Computed values

Ge with 10% Si, doped with 10^19.92 cm⁻³ Ga, grown at 900 °C / VASP (PBEsol) (remark: an upper limit) / log10 of the compensating charge per cm³: 12
NaFeZr2F11 in C2/m / r2SCAN+U (remark: the magnetic order is undecided) / magnetic moment: 0.00 μB/atom
hexagonal NaAu2 in P6/mmm, #191 / GGA-PBEsol / density: 12.40 g/cm³ / mean distance to the nearest neighbour: 2.767 Å / lattice constant a: 4.827 Å / lattice constant c: 2.767 Å / mean distance from the Na site to its 12 nearest neighbours: 3.054 Å
rhombohedral potassium hexafluoroarsenate(V) / HSE / calculated least direct gap: 8.43 eV
rhombohedral ordered In0.5Ga0.5P0.5As0.5 in R3m, #160, -1% biaxial strain in the (0001) plane / HSE / calculated band gap: 0.76 eV
K2Cd2O3 in P21/c / r²SCAN / density: 4.58 g/cm³ / energy above competing phases: 0 meV/atom / cohesive energy: 3.05 eV/atom
monoclinic silver tetrafluoroaurate (AgAuF4) in C2/m, #12 / r²SCAN / volume: 15.2 Å³/atom [experiment: AgAuF4 (I4/mcm): volume = 15.12 Å³/atom (diffraction)]
SbAsO4 in P21/m / r2SCAN+rVV10 (remark: without LO-TO splitting) / highest zone-center phonon: 899 cm-1
rhombohedral Ca2SbCl in R-3m, #166 / r2SCAN+rVV10 / calculated least direct gap: 1.21 eV
polar orthorhombic hafnium(IV) oxide in Pca21, #29, +1.6% biaxial strain in the (010) plane / HSE06@PBE / calculated band gap: 6.27 eV [experiment: unstrained HfO2 (phase not stated): band gap = 6.07 eV]
monoclinic W4Ir4B in C2/m, #12 / GGA-PBE / magnetic moment: 0.00 μB/atom
trigonal Hf2TiC2N in P3m1, #156 / GGA-PBEsol / elastic constant C33: 507.9 GPa / elastic constant C44: 202.7 GPa / Drude plasma energy (mean over directions): 5.016 eV / Drude plasma energy (in the basal plane): 5.346 eV / Drude plasma energy (along c): 4.279 eV / resistivity times mean free path, ρλ (mean over directions): 14.16 10⁻¹⁶ Ω m²